Calculated properties

Crystal, Symmetry, System, Theory, Remark, Result, measured
IrSn2, I4/mcm, -, HSE12, -, volume 19.4 Å³ per atom, IrSn2 (Fm-3m): volume 21.22 Å³/atom (diffraction)
Zn4GaSn, F-43m, -, r²SCAN, -, reflectance (450 nm) 91 %; reflectance (550 nm) 91 %; reflectance (633 nm) 91 %; reflectance (650 nm) 91 %, -
Y2ZrZn3, P-3m1, -, r²SCAN, -, elastic constant (C11) 135 GPa; elastic constant (C12) 53.1 GPa; elastic constant (C13) 39.9 GPa; elastic constant (C33) 145 GPa; elastic constant (C44) 30.3 GPa; elastic constant (C14) 17.5 GPa, -
MgV2Se3, P63/mcm, -, HSE06, -, theoretical band gap 3.00 eV, -
ZnHg3Te4, Amm2, -, r²SCAN, -, density 6.883 g/cm³; mean distance to the nearest neighbour 2.745 Å; lattice constant a 4.570 Å; lattice constant b 11.33 Å; lattice constant c 10.97 Å; mean distance from the Te site to its 4 nearest neighbours 2.806 Å, -
Pb2CdSnSe4, R3m, -0.8% [0001] uniaxial strain, r²SCAN, without LO-TO splitting, highest zone-center phonon frequency 159 cm⁻¹, -
La2TcC2, Pnma, -, "r2SCAN+DMFT at 600 K with a fixed double counting, paramagnetic", -, "paramagnet's gap by DMFT 0.0 eV; mass enhancement by DMFT 1.03; electronic heat capacity coefficient γ by DMFT, per formula unit 5.5 mJ/(mol K²); largest instantaneous local moment along one axis by DMFT 1.67 μB; paramagnet's largest lasting local moment along one axis by DMFT 0.05 μB", -
La6RhO12, R-3, -, r²SCAN, -, formation energy -3.06 eV per atom, -